Compound; Space group; Case; Method; Remark; Result; observed
tetragonal Y2ScAl intermetallic; P4/mmm; -; DFT-r2SCAN; -; "width of hyperbolic range 0.00 eV; mean interband ε2 from 800 to 2500 nm 36"; -
cubic Ba2CeFeO6 (barium cerium iron oxide); Fm-3m; -; r2SCAN+U; -; "magnetisation 0.32 T; spin polarisation at Fermi level 100 %"; -
hexagonal Er2MnIr3 intermetallic; P63/mmc; -; DFT-r2SCAN; -; energy of the cheapest swap of two unlike atoms 0.64 eV; -
trigonal NaBiF6 (sodium bismuth fluoride); P312; -; DFT-HSE06; -; lowest optical phonon at the zone centre (negative if imaginary) 71.88 cm⁻¹; -
orthorhombic Al2AsSb; Pmc21; neutral As vacancy defect, 64-atom supercell, elemental reference states; MACE-MPA-0 (machine-learned potential); -; formation energy 3.14 eV; -
tetragonal Nb2Pd intermetallic; P4/nmm; under an applied pressure of 2 GPa; DFT-PBEsol; -; density of states within about 0.2 eV of the Fermi level 0.816 states/eV per atom; -
monoclinic ZnAl2I8 (zinc aluminum iodide); C2/m; -; r2SCAN+rVV10; -; formation energy -0.69 eV/atom; -
cubic TaMnRu2 intermetallic; Fm-3m; -; DFT-r2SCAN; -; states at the Fermi level 0.81 per eV per atom; -
orthorhombic BaCaNi2Ru2Ge4; C222; -; DFT (LDA); -; formation energy -0.50 eV/atom; -
tetragonal MgCdZn2Se4 (magnesium cadmium zinc selenide); I-42m; absolute temperature 300 K; r2SCAN+rVV10; -; "frequency below which heat is carried in 100 nm grains (50%) 47 cm-1; frequency below which heat is carried in 100 nm grains (90%) 122 cm-1"; -
Cu37Ga9Si6; R3m; (11-20) surface; DFT-PBEsol; -; work function 4.75 eV; -
orthorhombic RbSr2BiO5 (rubidium strontium bismuth oxide); Immm; -; r2SCAN shifted to the HSE06 gap; -; "refractive index at 589 nm (along a) 1.94; refractive index at 589 nm (along b) 1.93; refractive index at 589 nm (along c) 2.01"; -
monoclinic NiWO4 (nickel tungsten oxide); P2/c; (001) plane strained biaxially by +2%, remaining dimensions unchanged; DFT-HSE06; not the ground state; lowest optical phonon at the zone centre (negative if imaginary) 85.37 cm⁻¹; -
Cu2SnO4; C2/m; -; DFT-r2SCAN; -; computed band gap 0.00 eV; -
monoclinic In2F3 (indium fluoride); C2/m; -; HSE06+SOC; -; undoped Seebeck coefficient (900 K) -172 μV/K; -
monoclinic Sr4Te3Se; P2/c; absolute temperature 300 K; r2SCAN+rVV10; -; "cubic forces at classical thermal displacements percent of harmonic 19; four phonon percent of heat carrying phonons scattering 11"; -
monoclinic Zn2TeSe; Cm; -; r2SCAN+rVV10 and r2SCAN; -; "elastic constant (C11) 108 GPa; elastic constant (C12) 31.4 GPa; elastic constant (C13) 39.1 GPa; elastic constant (C22) 103 GPa; elastic constant (C23) 44.5 GPa; elastic constant (C33) 93.8 GPa"; -
monoclinic K2TeI6; P21/c; -; r2SCAN+rVV10; -; "computed least direct gap 2.04 eV; computed band gap with spin-orbit coupling 1.57 eV"; optical gap 1.38 eV (optical)
orthorhombic SrAl3AmO7 (strontium aluminum americium oxide); Cmm2; -; DFT-HSE06; -; computed band gap 3.54 eV; -
monoclinic Y5Nb2O12 (yttrium niobium oxide); C2/m; -; DFT-r2SCAN; -; bulk modulus 161 GPa; -
La4CBi2; I4/mmm; -; r2SCAN+rVV10; -; "shear modulus 22.8 GPa; Young's modulus 60.4 GPa; Poisson ratio 0.32; density 7.41 g/cm³; hydrostatic bulk modulus 56.0 GPa; universal anisotropy index 2.6"; -
alpha-Na2MgPb; -; n-type carriers; HSE06+SOC; -; "Seebeck coefficient at 900 K (doping 1e+18 per cm³) -25 μV/K; Seebeck coefficient at 900 K (doping 1e+19 per cm³) -28 μV/K; Seebeck coefficient at 900 K (doping 1e+20 per cm³) -60 μV/K; Seebeck coefficient at 900 K (doping 1e+21 per cm³) -90 μV/K"; -
trigonal Sc2GaAlN4 (scandium gallium aluminum nitride); P3m1; -; DFT-PBEsol; without LO-TO splitting; highest zone-center phonon frequency 739 cm-1; -
D022 TaAl3; I4/mmm; -; r2SCAN, intrinsic part, bands filled at 300 K; -; "spin Hall conductivity in r2SCAN with the spin along its own flow 79 ħ/e S/cm; spin Hall conductivity in r2SCAN 40 ħ/e S/cm"; -